Computed values

Calculations on Ca2PtAu3 in R-3m, #166 (lattice parameters set to Ca2PtNi3 values) with LDA yield an average DOS within approximately ±0.2 eV of the Fermi level of 0.435 states/eV per atom.
Calculations on Ti6GaSb2 in P-62m with r2SCAN yield a shear elastic modulus of 57.9 GPa, a Young's modulus (Y) of 150 GPa, a negative ratio of transverse to axial strain of 0.29, a D_calc of 6.13 g/cm3, a B of 117 GPa and an A^U of 0.39.
Calculations on Re2C in P63/mmc with r2SCAN yield an absorptive part of the interband relative permittivity at 3 eV of 20 and an absorptive part of the interband relative permittivity at 5 eV of 19.
With r2SCAN shifted to the HSE06 gap, we obtain for Li4AlSbO6 in C2 a refractive index along c* at a wavelength of 589 nm of 1.74, a RI at 589 nm (along b) of 1.78 and a refractive index at 589 nm for light polarized along a of 1.78.
Calculations on Cu2Ga2S5 in P-3m1 with rVV10 yield an average DOS within approximately ±0.2 eV of the Fermi level of 0.490 states/eV per atom, a shear modulus (VRH average) of 20.10 GPa, an E_VRH of 53.06 GPa, an elastic stiffness constant C11 of 105.9 GPa, an elastic stiffness constant C12 of 46.67 GPa and an elastic stiffness constant C13 of 21.92 GPa.
Calculations on Ba2HOAt in C2/m, #12 with r2SCAN+rVV10 yield a specific heat at constant volume at 298 K of 0.206 J/g·K.
With r2SCAN, we obtain for SrCuN in Pnma, #62 an electron band mass of 0.30 m_e.
With r2SCAN with HSE06 band edges, we obtain for magnesium substituting for lutetium in zircon lutetium vanadate (remark: further charges may be stable) a zero-phonon energy for electron capture at a centre of charge 0 of 3.52 eV, a Franck–Condon shift for electron capture at charge 0 of 0.72 eV, an average phonon energy for electron capture in charge state 0 of 68 meV, a classical barrier for electron capture by multiphonon emission at a center of charge 0 of 2.75 eV and an Eem (radiative e⁻ capture, initial charge 0) of 2.81 eV.
With PBEsol, we obtain for PtNi3Si4 in Cmc2_1, #36 a volume of 12.6 Å3/atom.
Calculations on Cu2InAlTe4 in I-42m, #121 (evaluated at temperature T = 600 K) with r2SCAN+rVV10 yield a κph of 3.8 W m⁻¹ K⁻¹, an isotopically pure κph of 3.8 W m⁻¹ K⁻¹, a phonon thermal conductivity for a grain size of 100 nm of 2.0 W m⁻¹ K⁻¹, a lattice thermal diffusivity of 2.7 mm²/s, a heat capacity at constant volume (Cv) of 1.44 MJ/(m³ K) and an anharmonic linewidth/frequency (heat-capacity-weighted, %) of 3.4.
With r2SCAN+U shifted to the HSE06 gap, we obtain for BaAgNiF6 in C2, #5 a computed absorption onset energy minus bandgap of 0.09 eV, a direct absorption edge (α = 10 μm⁻¹) of 2.90 eV, an optical absorption coefficient for vertical transitions at a wavelength of 589 nm of 0.00 per μm and an ideal PCE at 0.5 μm absorber thickness (direct transitions only) of 7.5 %.
With r2SCAN+U, we obtain for NaMoF6 in C2/m, #12 a volume of 16.6 Å3/atom. Experiment gives NaMoF6 (Fm-3m) a volume of 17.19 Å³/atom (diffraction).
Calculations on hexagonal rubidium trifluorozincate in P6_3/mmc, #194 with r2SCAN yield a shear elastic modulus of 31.3 GPa, a Young's modulus (Y) of 81.3 GPa, a negative ratio of transverse to axial strain of 0.30, a D_calc of 4.79 g/cm3, a B of 67.6 GPa and an A^U of 0.04.
Calculations on CuAlSnSe4 in I-4, #82 (temperature: 300, mass of: Cu, mass: 160.0) with Boltzmann equation in r2SCAN+rVV10, with Cu's mass set to 160 yield an average lattice thermal conductivity at room temperature (BTE, r2SCAN) with the atomic mass of one element changed of 3.79 W m⁻¹ K⁻¹, a maximum directional κL at room temperature from the r2SCAN phonon Boltzmann transport equation with one element's mass modified of 4.04 W m⁻¹ K⁻¹, a lattice thermal conductivity along the least conductive direction at room temperature (BTE, r2SCAN, one element's atomic mass modified) of 3.67 W m⁻¹ K⁻¹, a ratio of maximum to minimum directional lattice thermal conductivity at room temperature from the Boltzmann transport equation with r2SCAN and an altered atomic mass for one element of 1.10, a direction-averaged κL at room temperature without isotope scattering (r2SCAN phonon BTE, modified atomic mass for one element) of 3.84 W m⁻¹ K⁻¹ and a mean phonon Γ/ω at room temperature (r2SCAN BTE, atomic mass of one species altered) of 1.59 %.
Calculations on NaBaIF2 in P4mm with r2SCAN+rVV10 yield a Ba quadrupolar coupling constant CQ (absolute value) of 39.6 MHz, a maximum barium nuclear quadrupole resonance (NQR) frequency of 19.8 MHz, an electric field gradient Vzz at I of 3.16 ×10²¹ V/m², an EFG asymmetry parameter η at the I site of 0.00, an I quadrupolar coupling constant CQ (absolute value) of 52.5 MHz and a maximum iodine nuclear quadrupole resonance (NQR) frequency of 15.8 MHz.
With r2SCANh, we obtain for barium digermanate in C2/c, #15 a volume of 12.8 Å3/atom.